| compound | space group | case | method | remark | result | lab value |
|---|---|---|---|---|---|---|
| Y₅CaP₄ | P-3m1 | - | r²SCAN | - | volume 26.7 Å³/atom | - |
| ZrULi₄N₄ | P-3m1 | - | r²SCAN | - | largest atomic moment 1.55 μB; magnetisation 0.22 T; size of the spin polarisation at Fermi level 100 %; lead of parallel spins over the best other order 0.0 meV per magnetic atom | - |
| FeMnO₃ | P-1 | start: HSE06 | G0W0 from HSE06 | - | band gap by G0W0 from HSE06 2.45 eV; least direct gap within one spin by G0W0 from HSE06 2.58 eV; splitting of the conduction edge between the spins by G0W0 from HSE06 1.90 eV; splitting of the valence edge between the spins by G0W0 from HSE06 0.98 eV | - |
| MoS₂–WS₂ alloy (50% WS₂) doped with Ti to 10^19.1 cm⁻³, grown at 900 °C, anion share 0.4 and a hydrogen partial pressure of 10^−3.5 bar, with a post-growth anneal at 425 °C | - | - | r²SCAN | hydrogen from H2 or its compound with the anion, whichever gives it the lower chemical potential; in holes, at the solubility limit | log10 of the doping limit per cm³ 17.66 | - |
| jadeite (NaAlSi2O6) | C2/c | compare: mixture | RPBE | - | band gap in RPBE 5.15 eV | - |
| iron(II) oxide | Immm | - | r²SCAN+U+rVV10 | the magnetic order is undecided | largest atomic moment 3.45 μB; magnetisation 0.00 T | FeO (Fm-3m): ordered moment = 4.03 μB (for Fe, for the composition Fe₀.₉₉O, at 8 K, by neutron diffraction, on a powder) |
| O3-NaScO2 | R-3m | +2% biaxial strain in the (0001) plane | r²SCAN | - | energy relative to the unstrained cell 9.251 meV/atom; mean in-plane stress, positive in tension 6.341 GPa | - |
| strontium disilicide | P-3m1 | - | GGA-PBEsol | - | lowest optical phonon at the zone centre (negative if imaginary) 157.2 cm⁻¹; resistivity from phonons at 300 K (in the basal plane) 19.47 μΩ cm; resistivity from phonons at 300 K (along c) 34.33 μΩ cm; electron-phonon coupling constant λ 0.245; electrons' mean free path at 300 K 14.10 nm | - |